Computed values

Cu2V2O7 (P-1) | DFT-HSE06 | magnitude of the largest Cu magnetic moment within atomic spheres 0.76 Bohr magnetons [lab value: Cu2V2O7 (Fdd2): ordered moment 0.93 μB (for Cu, neutron diffraction)]
BaInF6 (P2/c) | DFT-HSE06 | magnitude of the largest F magnetic moment within atomic spheres 0.47 Bohr magnetons
SrMnF4 (Cmcm) | DFT-HSE06 | magnitude of the largest Mn magnetic moment within atomic spheres 4.16 Bohr magnetons
cesium chromium chloride Cs5CrCl8 (#65) | DFT-HSE06 | magnitude of the largest Cr magnetic moment within atomic spheres 2.79 Bohr magnetons
thallium bismuth manganese oxide TlBi2MnO6 (#1) | DFT-HSE06 | magnitude of the largest Mn magnetic moment within atomic spheres 3.34 Bohr magnetons
Ba4Nb4O11 (Cmmm) | DFT-HSE06 | magnitude of the largest Nb magnetic moment within atomic spheres 0.35 Bohr magnetons
FeO3 (C2/m) | DFT-HSE06 | magnitude of the largest Fe magnetic moment within atomic spheres 3.15 Bohr magnetons | magnitude of the largest O magnetic moment within atomic spheres 0.55 Bohr magnetons
Nb4MoS10 (R3m) | DFT-HSE06 | magnitude of the largest Nb magnetic moment within atomic spheres 0.52 Bohr magnetons
vanadium oxide V3O5 (#2) | DFT-HSE06 | magnitude of the largest V magnetic moment within atomic spheres 1.54 Bohr magnetons [lab value: V3O5 (P2/c): ordered moment 0.67 μB (for V, 1.5 K, neutron powder diffraction)]
Ag2MnO6Te (#146) | DFT-HSE06 | magnitude of the largest Mn magnetic moment within atomic spheres 2.68 Bohr magnetons
calcium yttrium vanadium oxide CaYV2O6 (#4) | DFT-HSE06 | magnitude of the largest V magnetic moment within atomic spheres 1.44 Bohr magnetons
Mn3O4 (C2/m) | DFT-HSE06 | magnitude of the largest Mn magnetic moment within atomic spheres 4.03 Bohr magnetons | magnitude of the largest O magnetic moment within atomic spheres 0.13 Bohr magnetons [lab value: Mn3O4 (hausmannite, I41/amd): ordered moment 3.17 μB (for Mn, 29 K, octahedral B' site)]
silver gold vanadium sulfide AgAuV2S4 (#164) | DFT-HSE06 | magnitude of the largest V magnetic moment within atomic spheres 1.26 Bohr magnetons
Cu2O6RhSe (#15) | DFT-HSE06 | magnitude of the largest Cu magnetic moment within atomic spheres 0.62 Bohr magnetons
NiSc2NpO8 (C2/m) | DFT-HSE06 | magnitude of the largest Ni magnetic moment within atomic spheres 0.95 Bohr magnetons
sodium bismuth cobalt chloride NaBiCoCl6 (#163) | DFT-HSE06 | magnitude of the largest Co magnetic moment within atomic spheres 2.70 Bohr magnetons
SrFe(PO4)2 (P-1) | DFT-HSE06 | magnitude of the largest Fe magnetic moment within atomic spheres 3.96 Bohr magnetons | magnitude of the largest O magnetic moment within atomic spheres 0.42 Bohr magnetons
radium ytterbium silver sulfide Ra2YbAg5S6 (#12) | DFT-HSE06 | magnitude of the largest Yb magnetic moment within atomic spheres 0.95 Bohr magnetons
cerium praseodymium promethium nitride Ce3Pr4PmN8 (#166) | DFT-HSE06 (remark: 4f moments left out) | magnitude of the largest Ce magnetic moment within atomic spheres 0.84 Bohr magnetons
scandium chromium oxide ScCr3O9 (#9) | DFT-HSE06 | magnitude of the largest Cr magnetic moment within atomic spheres 0.78 Bohr magnetons
silver copper bromide Ag3CuBr6 (#14) | DFT-HSE06 | magnitude of the largest Cu magnetic moment within atomic spheres 0.56 Bohr magnetons
cesium gallium uranium bromide CsGaUBr6 (#163) | DFT-HSE06 | magnitude of the largest U magnetic moment within atomic spheres 1.95 Bohr magnetons
CoO8S2Sn (#2) | DFT-HSE06 | magnitude of the largest Co magnetic moment within atomic spheres 2.64 Bohr magnetons
lithium copper manganese chloride LiCuMnCl4 (#74) | DFT-HSE06 | magnitude of the largest Mn magnetic moment within atomic spheres 4.48 Bohr magnetons